Calculated properties

According to optB88-vdW, CdSc2S4 in Fd-3m has a formation energy from the elements of -1.71 eV/atom.
Experimentally, Mg4Nb2O9 (P-3c1) has a formation enthalpy of -4424 kJ/mol (powder, DSC heat of reaction of MgO with Nb2O5). According to r2SCAN meta-GGA, Mg4Nb2O9 in P63/m has a formation energy from the elements of -2.94 eV/atom.
According to r2SCAN+rVV10, NaSbSe2 in P21/c has a formation energy from the elements of -0.76 eV/atom.
At the vdW-DF3-opt2 level, Mg3Cd3S5Se in P3m1 (remark: doubtful: it includes the strain energy of another functional's geometry) shows a formation energy from the elements of -1.09 eV/atom.
According to r2SCAN meta-GGA, Sc4HfRu in P4/mmm has a formation energy from the elements of -0.21 eV/atom.
According to r2SCAN+rVV10, SmGaTe2 in R-3m has a formation energy from the elements of -1.07 eV/atom.
At the r2SCAN meta-GGA level, Zn3GeF8 in Cm shows a formation energy from the elements of -2.40 eV/atom.
At the DFT-LDA level, Pb2HgSn3S6 in C2/m (remark: doubtful: it includes the strain energy of another functional's geometry) shows a formation energy from the elements of -0.48 eV/atom.
At the r2SCAN meta-GGA level, K2Hf(BO3)2 in R-3m shows a formation energy from the elements of -2.87 eV/atom.
According to r2SCAN meta-GGA, CaBe2PAs in I4mm has a formation energy from the elements of -0.73 eV/atom.
At the r2SCAN+rVV10 level, Li2Pb3Se4 in C2/m shows a formation energy from the elements of -0.87 eV/atom.
At the MACE-MPA-0+D3(BJ) (machine-learned potential) level, Y4Al3GaO12 in P-1 shows a formation energy from the elements of -3.42 eV/atom.
At the r2SCAN meta-GGA level, La3Pd8Zn3 in C2/m shows a formation energy from the elements of -0.74 eV/atom.
At the HSEsol level, Pb2VO2(SeO3)2Cl in P21 shows a formation energy from the elements of -1.39 eV/atom.
At the HSE06 hybrid DFT level, Pb5ZrTi4O15 in Cmm2 shows a formation energy from the elements of -2.40 eV/atom.
At the DFT-LDA level, HfTi3Ge2C6 in P3m1 (remark: doubtful: it includes the strain energy of another functional's geometry) shows a formation energy from the elements of 0.12 eV/atom.